When tetragonal Pt₄NiPd₃Si₄ (platinum nickel palladium silicide) in I4̄2m is calculated with HSE, the formation energy is -0.76 eV/atom.
When tetragonal Hf-Zr-Zn-Ga compound Hf₃ZrZnGa₁₁ in P4mm is calculated with r²SCAN, the unscreened plasma energy of free electrons is 4.59 eV, the least unscreened plasma energy over polarisations is 3.23 eV, the lowest plasmon is 15.14 eV, the sunlight absorbed by an opaque piece is 40 %, the daylight through a 10 nm film is 12 % and the width of hyperbolic range is 0.00 eV.
When trigonal Hf-Pt-Ni-Al compound Hf₂PtNi₃Al₂ in P3m1 is calculated with MACE-MPA-0 (machine-learned potential), the bulk modulus is 172 GPa.
We ran r²SCAN on the (100) facet of orthorhombic ZrTi₂C (zirconium titanium carbide) in Cmmm and found that its surface energy is 1.86 J/m2.
We ran r2SCAN+rVV10 on triclinic C₁₈H₁₀F₆ in P1̄ and found that its electrons per atom (filled shells, C 2p) is 2.5, its band centre from the valence band top (filled shells, C 2p) is -5.89 eV, its electrons per atom (filled shells, H 1s) is 0.7, its band centre from the valence band top (filled shells, H 1s) is -6.79 eV, its electrons per atom (filled shells, F 2p) is 5.0 and its band centre from the valence band top (filled shells, F 2p) is -7.06 eV.
We ran r²SCAN on tetragonal Sr₅Si₂Bi in I4/mcm and found that its elastic constant (C11) is 72.5 GPa, its elastic constant (C12) is 17.6 GPa, its elastic constant (C13) is 19.5 GPa, its elastic constant (C33) is 51.9 GPa, its elastic constant (C44) is 27.6 GPa and its elastic constant (C66) is 28.9 GPa.
When InGa3SbAs3 in Pm is calculated with r²SCAN, the formation energy is -0.36 eV/atom.
When monoclinic C₁₉H₁₂O₂S₂ in C2/c is calculated with r2SCAN+rVV10, the electron mass (normal to the bc plane) is 2.4 m_e, the electron mass (along b) is 3.0 m_e and the electron mass (along c) is 10 m_e.
When the (100) facet of tetragonal La₃Si₂ (lanthanum silicide) in P4/mbm (outermost layer La, subsurface Si) is calculated with r²SCAN, the outer atoms move out from slab middle (La) is -0.09 Å.
When orthorhombic palladium tetrafluoride in Fdd2 is calculated with r²SCAN, the lattice constant a is 9.153 Å, the lattice constant b is 9.431 Å, the density is 4.847 g/cm³ and the mean distance to the nearest neighbour is 1.884 Å. Experimentally, it has a = 9.37 Å (296 K, X-ray powder diffraction, on the paper's own axes).
We ran r²SCAN on orthorhombic Sr₂MgSnS₅ (strontium magnesium tin sulfide) in Cmc2₁ and found that its energy above hull is 67 meV/atom, its cohesive energy is 4.18 eV/atom, its density is 3.67 g/cm³ and its formation energy with spin-orbit coupling is -1.584 eV/atom.
We ran r²SCAN on monoclinic Ac₂MnSnS₆ (actinium manganese tin sulfide) in P2₁/c and found that its calculated least direct gap is 1.11 eV and its calculated band gap with spin-orbit coupling is 0.98 eV.
We ran r2SCAN+rVV10 on tellurite (tellurium dioxide) and found that its bulk modulus is 38 GPa. In the lab, it shows a bulk modulus of 51.3 GPa (orthorhombic).
When the (110) facet of tetragonal niobium nitride in I4₁md (5.1 Å film) is calculated with r²SCAN, the calculated band gap is 0.26 eV. When bulk NbN (Fm-3m) is measured, the band gap is 0 eV (a metal, no gap).
When Fe(C3H6O)2(SCN)2 in P-1 is calculated with r2SCAN+rVV10, the electrons per atom (filled shells, C 2p) is 2.6, the band centre from the valence band top (filled shells, C 2p) is -6.57 eV, the electrons per atom (filled shells, O 2p) is 4.6, the band centre from the valence band top (filled shells, O 2p) is -6.05 eV, the electrons per atom (filled shells, S 3p) is 4.3 and the band centre from the valence band top (filled shells, S 3p) is -3.70 eV.
We ran r2SCAN+rVV10 on the (101) facet of orthorhombic BaZnS₂ (barium zinc sulfide) in Pnma (outermost layer Zn, subsurface Ba, from the bulk band edges) and found that its surface electron affinity is 2.75 eV.
We ran r2SCAN+rVV10 on tetragonal (NH₄)₃KCu₂Cl₈·4H₂O in P4̄ and found that its energy above hull is 0.0 meV/atom, its cohesive energy is 3.35 eV/atom and its density is 2.18 g/cm³.
When monoclinic Ba₂CrNbS₆ (barium chromium niobium sulfide) in C2/m is calculated with r²SCAN, the electron mass (along b) is 0.35 m_e, the electron mass (at 7° from the normal to the ab plane) is 4.2 m_e and the electron mass (at 7° from a) is 14 m_e.
When hexagonal monocalcium aluminate in P6₃ is calculated with r²SCAN, the mean on site force constant (Ca) is 119 N/m, the mean on site force constant (Al) is 471 N/m and the mean on site force constant (O) is 276 N/m.
We ran r²SCAN on trigonal Li₃AcP₂ (lithium actinium phosphide) in P3̄m1 and found that its volume is 19.1 Å³/atom.
When Ba2Cu2ThTe5 in C2/m is calculated with HSE, the calculated least direct gap is 0.89 eV, the calculated band gap with spin-orbit coupling is 0.51 eV and the calculated least direct gap with spin-orbit coupling is 0.82 eV.
We ran r²SCAN on rhombohedral Zr₂InN (zirconium indium nitride) in R3̄m and found that its resistivity times mean free path along worst axis is 17.8 ×10⁻¹⁶ Ω m².
When the (10-11) surface of ScAuGe in P63mc is calculated with r2SCAN+rVV10, the surface energy is 1.61 J/m2.
We ran r²SCAN on rhombohedral Cu-Au compound Cu₆Au in R3̄m and found that its calculated band gap with spin-orbit coupling is 0.00 eV.
When orthorhombic Sr₃La₃Si₄ (strontium lanthanum silicide) in Amm2 is calculated with r²SCAN, the net magnetic moment is 0.00 μB/atom.
We ran HSE on CaFe2O4 in Pnma and found that its sizes of the largest moments within atomic spheres (Fe) is 4.02 μB and its sizes of the largest moments within atomic spheres (O) is 0.29 μB. Experiment gives it an ordered moment of 4 μB (for Fe, 4.2 K).
When monoclinic Y-Ga-Sn compound Y₂GaSn₂ in C2/m is calculated with r²SCAN, the plasma frequency is 2.31 eV, the rms Fermi velocity is 3.99 ×10⁵ m/s, the resistivity times mean free path is 40.2 ×10⁻¹⁶ Ω m², the lowest plasma frequency is 1.76 eV, the highest plasma frequency is 2.81 eV and the resistivity times mean free path along best axis is 27.3 ×10⁻¹⁶ Ω m².
When tetragonal La-Ag compound La₂Ag in I4/mcm is calculated with r²SCAN, the unscreened plasma energy of free electrons is 3.35 eV, the least unscreened plasma energy over polarisations is 3.08 eV, the lowest plasmon is 9.65 eV, the plasmonic quality −ε1/ε2 at 633 nm is 0.82, the sunlight absorbed by an opaque piece is 29 % and the daylight through a 10 nm film is 26 %.
When Sn(Ti) in trigonal Ti₂SnO₆ (titanium tin oxide) in P3̄1m (in the growth that favours it most) is calculated with r2SCAN with HSE06 band edges, the formation energy with Fermi level at valence band top (charge 0) is 0.67 eV.
When tetragonal double perovskite barium yttrium tantalate is calculated with RS-DDH, the calculated smallest direct gap is 5.758 eV. In experiments on Ba2YTaO6 (Fm-3m), the band gap is 4.6 eV (powder, diffuse reflectance).
We ran r²SCAN on orthorhombic Ti₄Cr₂Ge₅ (titanium chromium germanide) in Ibam and found that its largest atomic moment is 2.41 μB, its magnetisation is 0.00 T, its size of the spin polarisation at Fermi level is 0.00 % and its lead of parallel spins over the best other order is -148 meV per magnetic atom.
When tetragonal Li₂AgSbS₄ in I4̄ (at 300 K) is calculated with r²SCAN, the frequency below which heat is carried in 100 nm grains (50%) is 31 cm-1 and the frequency below which heat is carried in 100 nm grains (90%) is 124 cm-1.